Simulation summary

GaRu$_8$ (I4/mmm) was studied in MACE-MPA-0 (machine-learned potential), where its volume equals 14 Å³ per atom.

CaH$_3$Li (R-3c) was studied in r2SCAN meta-GGA, where its volume equals 10 Å³ per atom.

Within PET-OMat-S (machine-learned potential), AuCa$_3$In$_2$ (P4/mmm) (remark: doubtful: it relaxed to a cell whose proportions differ from the given one's by over 8%) is found to have a volume of 27 Å³ per atom.

Au$_5$Cu (P-62m) was studied in OFR2, where its volume equals 16 Å³ per atom.

Within r2SCAN meta-GGA, aluminium niobate (P2$_1$/c) is found to have a volume of 10 Å³ per atom.

Within SOGGA, AlMoNiTa (F-43m) is found to have a volume of 14 Å³ per atom.

CuO$_3$Sc (Pbcm) was studied in r2SCAN meta-GGA, where its volume equals 11 Å³ per atom.

Within r2SCAN meta-GGA, RuIr2ZnGa2Ge2 (Pnna) is found to have a volume of 15 Å³ per atom.

AuCoCuNi$_2$ (P4mm) (under biaxial strain of -0.8% in the (001) plane) was studied in DFT (PBEsol), where its volume equals 12 Å³ per atom.

As measured, unstrained AgGaTe2 (I-42d) has a volume of 29.51 Å³/atom (diffraction). silver gallium telluride (I-42d) (under biaxial strain of -3% in the (110) plane) was studied in DFT (PBEsol), where its volume equals 29 Å³ per atom.

Within r2SCAN meta-GGA, Ti2CrMo3 (R-3m) is found to have a volume of 16 Å³ per atom.

BNb$_2$Rh$_6$ (Fm-3m) was studied in r2SCAN meta-GGA, where its volume equals 14 Å³ per atom.

Within r2SCAN+rVV10, Cs$_4$O$_{12}$Zr$_5$ (P6$_3$/mmc) is found to have a volume of 17 Å³ per atom.

H$_3$IS (R3m) was studied in r2SCAN+D3(BJ) (remark: doubtful: it relaxed to a cell whose proportions differ from the given one's by over 8%), where its volume equals 18 Å³ per atom.

Ge$_5$Te$_6$ (R-3m) was studied in r2SCAN+rVV10, where its volume equals 27 Å³ per atom.

Within PET-MAD-S 1.6 (machine-learned potential), Al2SiS (I-42d) (+1% uniaxial strain along [100]) is found to have a volume of 22 Å³ per atom.

Within r2SCAN+SOC, Rh5Pt (P-62m) is found to have a volume of 14 Å³ per atom.

Lu$_3$Sb$_4$Sc (Pm-3m) (-3% strain applied along the [111] axis) was studied in r2SCAN meta-GGA, where its volume equals 27 Å³ per atom.

As measured, AsCe6Mg23 (Fm-3m) has a volume of 25.79 Å³/atom (298 K, diffraction). Within r2SCAN meta-GGA, AsCe$_6$Mg$_{23}$ (Fm-3m) is found to have a volume of 26 Å³ per atom.

AsIrSn (P2$_1$/c) was studied in r2SCAN meta-GGA, where its volume equals 20 Å³ per atom.

Within N12, CuHfPd$_3$Zn (R3m) is found to have a volume of 15 Å³ per atom.

Tl3MnPa2S6 (C2/m) was studied in r2SCAN+rVV10, where its volume equals 25 Å³ per atom.

Within r2SCAN meta-GGA, K3ReTeO8 (R3m) is found to have a volume of 17 Å³ per atom.

Er$_2$K$_3$O$_6$Tm (C2/m) was studied in r2SCAN meta-GGA, where its volume equals 15 Å³ per atom.

Within r2SCAN meta-GGA, Mg$_5$Mo$_6$O$_{15}$ (I-4m2) is found to have a volume of 11 Å³ per atom.

Cl$_5$Na$_4$Tl (Immm) was studied in PET-OMAD-S+D3(BJ) (machine-learned potential), where its volume equals 23 Å³ per atom.

Within rVV10, Al$_2$MgSe$_4$ (R-3m) is found to have a volume of 25 Å³ per atom.

Within r2SCAN meta-GGA, B$_6$Mn$_5$ (Cmmm) is found to have a volume of 8 Å³ per atom.

In the lab, SnO (P4/nmm) shows a volume of 17.46 Å³/atom (diffraction). SnO (Pmn21) was studied in rev-vdW-DF2, where its volume equals 19 Å³ per atom.

Nb$_{10}$Pb$_7$ (P-31m) (under biaxial strain of -0.8% in the (0001) plane) was studied in HSE06 hybrid DFT, where its volume equals 21 Å³ per atom.

Within r2SCAN meta-GGA, Ag3Al2GaSe6 (P31m) is found to have a volume of 22 Å³ per atom.

Br$_{11}$IrLa$_6$ (C2/m) was studied in r2SCAN+rVV10, where its volume equals 31 Å³ per atom.